Computed values

Q: What does DFT-r2SCAN give for AlTi3B4 [P-6m2, No. 187]?
A: The density is 4.15 g/cm³, the energy above competing phases is 12 meV/atom, the cohesive energy is 6.24 eV/atom and the states at Fermi level is 0.28 per eV per atom.

Q: What does DFT-PBEsol give for chalcopyrite InCuTe2 (remark: without LO-TO splitting)?
A: The highest zone-center phonon frequency is 180 cm⁻¹.

Q: What does DFT (LDA) give for Al3As2Sb [I-4m2, No. 119]?
A: The lowest optical phonon at the zone centre (negative if imaginary) is 69.14 cm⁻¹.

Task: estimate the DFT-r2SCAN result for WLaO3 [Pnma, No. 62].
Answer: largest atomic moment 1.10 μB, magnetisation 0.00 T and lead of parallel spins over the best other order -358 meV per magnetic atom

Q: What does PET-MAD-S 1.6 (machine-learned potential) give for tetragonal rutile SnO2 ([001] axis strained uniaxially by +0.5%) (remark: without LO-TO splitting)?
A: The highest zone-center phonon frequency is 759 cm⁻¹.
Measurements on unstrained SnO2 (P42/mnm) find a highest zone-centre phonon of 781 cm⁻¹ (Raman).

Task: estimate the DFT-r2SCAN result for Ir2UB2C [I4/mmm, No. 139] (wavelength: 633, thickness: 10).
Answer: chroma C* 4, share of sunlight that a flat surface absorbs 47 %, transmittance of daylight through a film 10 nm thick 21 %, width of the hyperbolic range of photon energy 0.00 eV and contrast of the reflectance between polarisations at 633 nm 6 points

Task: estimate the r²SCAN+rVV10 result for FeMnSe2 [Pccm, No. 49].
Answer: density 5.00 g/cm³, energy above competing phases 76 meV/atom and cohesive energy 4.03 eV/atom

Task: estimate the DFT-HSE06 result for Ag3KSe2 [P-3m1, No. 164].
Answer: theoretical least direct gap 2.87 eV, density 4.54 g/cm³ and energy above competing phases 6 meV/atom

Q: What does DFT-PBEsol give for ordered Ga0.75Al0.25P [P-4m2, No. 115]?
A: The shear modulus (Hill average) is 51.15 GPa, the Young's modulus (Hill average) is 127.9 GPa, the elastic constant C11 is 162.6 GPa, the elastic constant C12 is 31.67 GPa and the elastic constant C13 is 61.66 GPa.

Q: What does DFT-r2SCAN give for NaClO3 [P213]?
A: The density is 2.53 g/cm³, the energy above competing phases is 121 meV/atom and the cohesive energy is 2.91 eV/atom.
As measured, it has a density of 2.49 g/cm³ (cubic, single crystal, 298 K).

Q: What does DFT-r2SCAN give for UCs4O5 [I4, No. 79]?
A: The formation energy is -2.36 eV per atom.

Q: What does DFT-r2SCAN give for SnPtTe [P2_13, No. 198]?
A: The formation energy is -0.55 eV per atom.